ZrAl3 (Pm-3m) (on the lattice of ZrIr3) was studied in PET-OMAD-S (machine-learned potential), where its softest optical mode frequency at q = 0 (negative if unstable) equals 246.2 1/cm. α-Ti (biaxially strained by +1.6% in the (0001) plane, cell otherwise fixed) was studied in GFN1-xTB (tight binding), where its softest optical mode frequency at q = 0 (negative if unstable) equals 151.2 1/cm. wurtzite CuCl (P63mc) was studied in DFT-PBEsol, where its softest optical mode frequency at q = 0 (negative if unstable) equals 39.91 1/cm. Within DFT-PBEsol, nickeline (NiAs) (P63/mmc) (under 5 GPa) is found to have a softest optical mode frequency at q = 0 (negative if unstable) of 125.5 1/cm. LiInS2 (P3m1) was studied in DFT (LDA), where its softest optical mode frequency at q = 0 (negative if unstable) equals 55.24 1/cm. Within DFT-PBEsol, hexagonal WC (P-6m2) (at 2.5 GPa) is found to have a softest optical mode frequency at q = 0 (negative if unstable) of 599.4 1/cm, a phonon-limited in-plane resistivity ρab at 300 K of 10.74 micro-ohm cm, a phonon-limited resistivity along the c axis at 300 K of 10.89 micro-ohm cm, an electron-phonon coupling parameter of 0.154 and an electronic mean free path at T = 300 K of 25.66 nm. When WC (P-6m2) at ambient pressure is measured, the resistivity is 19 μΩ cm. When WC (δ-WC, hexagonal, P-6m2) at ambient pressure is measured, the resistivity is 20 μΩ cm. ScGaAlN3 (P3m1) was studied in PET-MAD-S 1.6 (machine-learned potential), where its softest optical mode frequency at q = 0 (negative if unstable) equals 140.0 1/cm, its mean κ_lat (T = 300 K) equals 10.19 W/(m K), its κL (⊥ c, 300 K) equals 10.54 W/(m K), its c-axis κ_lat at 300 K equals 9.467 W/(m K) and its direction-averaged lattice contribution to the thermal conductivity at 300 K with every element isotopically pure equals 10.23 W/(m K). Within DFT-PBEsol, ScInAlN3 (P3m1) is found to have a softest optical mode frequency at q = 0 (negative if unstable) of 131.1 1/cm, a mean κ_lat (T = 300 K) of 9.162 W/(m K), a κL (⊥ c, 300 K) of 9.994 W/(m K), a c-axis κ_lat at 300 K of 7.497 W/(m K) and a direction-averaged lattice contribution to the thermal conductivity at 300 K with every element isotopically pure of 9.167 W/(m K). antifluorite Li2S was studied in DFT-PBEsol, where its softest optical mode frequency at q = 0 (negative if unstable) equals 336.7 1/cm. Within DFT-r2SCAN, Lu (P63/mmc) is found to have a softest optical mode frequency at q = 0 (negative if unstable) of 68.83 1/cm, a phonon-limited in-plane resistivity ρab at 300 K of 72.81 micro-ohm cm, a phonon-limited resistivity along the c axis at 300 K of 31.37 micro-ohm cm, an electron-phonon coupling parameter of 0.655 and an electronic mean free path at T = 300 K of 2.300 nm. As measured, it has a resistivity of 76.6 μΩ cm (in the basal plane, 295 K, handbook value), a resistivity of 34.7 μΩ cm (single crystal, along c, 298 K) and an electron–phonon coupling constant of 0.31. TaNbMoP3 (P-6) was studied in PET-OMAD-S (machine-learned potential), where its softest optical mode frequency at q = 0 (negative if unstable) equals 156.1 1/cm. Within DFT-PBEsol, Ga3AsP2O12 (C2) is found to have a softest optical mode frequency at q = 0 (negative if unstable) of 47.50 1/cm, an average high-frequency dielectric constant of 2.886 and a mean long-wavelength refractive index of 1.699. NiSi3P4 (I-42m) was studied in DFT-PBEsol, where its softest optical mode frequency at q = 0 (negative if unstable) equals 129.8 1/cm, its mean κ_lat (T = 300 K) equals 36.00 W/(m K), its κL (⊥ c, 300 K) equals 37.12 W/(m K), its c-axis κ_lat at 300 K equals 33.74 W/(m K) and its direction-averaged lattice contribution to the thermal conductivity at 300 K with every element isotopically pure equals 37.23 W/(m K). In experiments on NiSi3P4 (I-42m), the thermal conductivity is 10 W/(m K) (polycrystal, 300 K, PPMS thermal transport option). Within PET-OMAD-S (machine-learned potential), WC-type MoP is found to have a softest optical mode frequency at q = 0 (negative if unstable) of 397.0 1/cm. Within DFT-PBEsol, sphalerite-type CdTe ((001) in-plane biaxial strain of +2%) is found to have a softest optical mode frequency at q = 0 (negative if unstable) of 136.1 1/cm. Within DFT-PBEsol, LiBSiO4 (I-4) (at 5 GPa) is found to have a softest optical mode frequency at q = 0 (negative if unstable) of 270.3 1/cm, a mean κ_lat (T = 300 K) of 32.10 W/(m K), a κL (⊥ c, 300 K) of 32.11 W/(m K), a c-axis κ_lat at 300 K of 32.08 W/(m K) and a direction-averaged lattice contribution to the thermal conductivity at 300 K with every element isotopically pure of 32.76 W/(m K).